When CuPt-ordered Ga<sub>2</sub>AsP [R3m] is calculated with r2SCAN+rVV10, the lattice thermal conductivity along the a axis at room temperature from the Boltzmann transport equation with r2SCAN is 44.26 W/m·K, the lattice thermal cond. κ<sub>latt</sub> ∥ b (T = 300 K, r2SCAN, Boltzmann eq.) is 44.26 W/m·K, the c-axis lattice thermal conductivity at room temperature from the Boltzmann transport equation with r2SCAN is 40.42 W/m·K, the phonon mean free path at which the normalized cumulative κ<sub>L</sub> reaches 0.5 (BTE with r2SCAN, T = 300 K) is 355.6 nm, the direction-averaged phonon thermal conductivity of the isotopically pure crystal at room temperature from the Boltzmann transport equation with r2SCAN is 44.18 W/m·K and the four-phonon contribution to the total scattering rate of heat-carrying phonons at room temperature (BTE, r2SCAN) is 8.0 %. When GaP0.5As0.5 (alloy, F-43m) is measured, the thermal conductivity is 0.14 W/(cm K) (polycrystal, 273 K, Te-, Se- or Si-doped, n = 2-4e18 cm-3).

When Ir<sub>3</sub>La<sub>6</sub>O [Cmc2<sub>1</sub>] is calculated with r2SCAN, the enthalpy of formation is -1.2 eV atom⁻¹.

We ran HSE06 on InFe<sub>7</sub>N<sub>2</sub> [P4/mmm] and found that its largest on-site spin moment is 3.017 Bohr magnetons.

We ran LAK on ZrTiPd2 [P4/mmm] (-0.5% biaxial strain in the (001) plane) and found that its DOS within ~0.2 eV of E<sub>F</sub> is 0.817 states/eV per atom, its mean Fermi velocity ⟨v<sub>F</sub>⟩ is 4.094 10⁵ m/s, its strain energy per atom is 0.439 meV/atom and its average in-plane stress (σ<sub>xx</sub> + σ<sub>yy</sub>)/2 (tensile > 0) is -0.905 GPa.

When Rh<sub>3</sub>VTi<sub>4</sub> [I4/mmm] is calculated with r2SCAN, the plasma frequency ω<sub>p</sub> is 2.4 eV, the rms Fermi velocity √⟨v_F²⟩ is 0.32 ×10⁶ m/s, the total DOS at the Fermi level (both spins) is 0.32 per eV per atom, the λ<sub>e</sub>-ph is 0.16, the electron–phonon transport coupling constant λ<sub>tr</sub> is 0.16 and the phonon energy at which the cumulative transport electron-phonon coupling reaches half its total is 21 meV.

When Pd4AlSn [Pnma] is calculated with r2SCAN, the average QTAIM atomic volume of Pd is 18.2 Å3, the average QTAIM atomic volume of Al is 5.9 Å3 and the average QTAIM atomic volume of Sn is 16.3 Å3.

When Ga<sub>2</sub>Zn<sub>2</sub>Au<sub>5</sub> [C2/m] is calculated with r2SCAN, the Fermi-level DOS projected onto Au 5d orbitals (per eV per Au atom) is 0.072, the Fermi-level DOS projected onto Zn 3d orbitals (per eV per Zn atom) is 0.005, the Fermi-level DOS projected onto Ga 4s orbitals (per eV per Ga atom) is 0.10 and the Fermi-level DOS projected onto Ga 4p orbitals (per eV per Ga atom) is 0.41.

When a neutral vacancy on the Nb sublattice (site 2 of 3) in RhNb<sub>7</sub> [R-3m] (rhodium-rich, 32 atoms/cell) is calculated with r2SCAN+SOC (remark: doubtful: it includes the strain energy of another functional's geometry), the E<sub>f</sub> is 2.4 eV.

When cubic AlP (100) grown on orthorhombic SrBi<sub>2</sub>Ta<sub>2</sub>O<sub>9</sub> (100) is calculated with r2SCAN+rVV10 with HSE06 band edges, the VBO (AlP − SrBi<sub>2</sub>Ta<sub>2</sub>O<sub>9</sub>) is 2.08 eV and the CBO (AlP − SrBi<sub>2</sub>Ta<sub>2</sub>O<sub>9</sub>) is 0.61 eV.

When an AlSr<sub>3</sub>N<sub>3</sub>(100) slab [P2<sub>1</sub>/c] (terminated by 2 Sr over N, from the bulk band edges) is calculated with r2SCAN (remark: The ionisation energy lies outside the usual range, so it may be wrong), the surface electron affinity χ is -0.6 eV.

When Im-3m W(110) on Im-3m Fe(110) is calculated with r2SCAN+rVV10, the W<sub>sep</sub> is 5.63 J m⁻², the shortest interfacial contact distance is 2.53 Å and the work function difference (W minus Fe) is -0.285 eV.

We ran PBEsol on AlPt<sub>2</sub>Mo [P4/mmm] and found that its minimum optical phonon frequency ω<sub>min</sub> at the Γ point (imaginary modes negative) is 82.49 cm-1.

We ran r2SCAN on the (103) surface of Nb2Sn [I4/mmm] and found that its γ<sub>surf</sub> is 1.8 J m⁻².

When AlIn<sub>4</sub>P<sub>4</sub>As [I-4m2] is calculated with HSE06, the minimum optical phonon frequency ω<sub>min</sub> at the Γ point (imaginary modes negative) is 51.55 cm-1.

When Rb2Ag2PdCl6 [C2/m] is calculated with r2SCAN with spin–orbit coupling, the energy separation of the spin-split valence bands is 0.00 meV, the α (VB spin splitting) is 0.00 eV Å, the conduction-band spin splitting is 0.00 meV and the CB spin-splitting coefficient α is 0.00 eV Å.

We ran r2SCAN on SnAl<sub>3</sub>Pd<sub>4</sub>La<sub>2</sub> [P-4m2] and found that its atomic volume is 20 Å³/atom.

When NiBaTeO<sub>6</sub> [P312] is calculated with r2SCAN+U, the total magnetic moment per atom is 0.0 μB per atom.

We ran r2SCAN with HSE06 band edges on a vacancy on the Cd sublattice in BeCd<sub>4</sub>S<sub>5</sub> [I-4] (remark: further charges may be stable) and found that its FWHM at room temperature of the luminescence from electron capture by a centre of charge -1 is 0.39 eV.

When a Rh<sub>2</sub>Bi<sub>5</sub>O<sub>12</sub>(10-1) slab [C2/m] is calculated with r2SCAN, the WF is 4.8 eV.

When Al0.4375Ga0.5625Sb/GaSb on GaSb(110) is calculated with HSE06 with spin–orbit coupling, the CBO (GaSb − Al<sub>0.4375</sub>Ga<sub>0.5625</sub>Sb) is -0.333 eV, the VBO (Al<sub>0.4375</sub>Ga<sub>0.5625</sub>Sb − GaSb) is -0.181 eV, the computed bandgap of Al<sub>0.4375</sub>Ga<sub>0.5625</sub>Sb is 1.107 eV and the computed bandgap of GaSb is 0.593 eV.

We ran rev-vdW-DF2 on 2H-MoTe2 [P63/mmc] (-2% biaxial strain in the (0001) plane) and found that its atomic volume is 25 Å³/atom. Experimentally, unstrained MoTe2 (P63/mmc) has a volume of 24.96 Å³/atom (diffraction).

We ran r2SCAN+rVV10 on the monoclinic SrNb<sub>2</sub>O<sub>6</sub> (011)/orthorhombic BaZnOS (001) interface, lattice match 2 and found that its W<sub>sep</sub> is 0.681 J m⁻², its shortest interfacial contact distance is 2.62 Å and its interface dipole potential is -0.362 eV.

When lucabindiite (KAs<sub>4</sub>O<sub>6</sub>Cl) is calculated with HSE06+BSE, the lowest direct exciton binding energy is 0.784 eV, the first bright exciton energy E<sub>X</sub> is 3.984 eV and the BSE refractive index at 589 nm is 2.057.

When NaYbB<sub>4</sub>H<sub>16</sub> [C2/c] is calculated with r2SCAN, the E above hull is 36 meV/atom, the E<sub>coh</sub> is 3.25 eV atom⁻¹, the volumetric mass density is 1.91 g/cc and the energy of formation including the spin-orbit interaction is -0.289 eV atom⁻¹.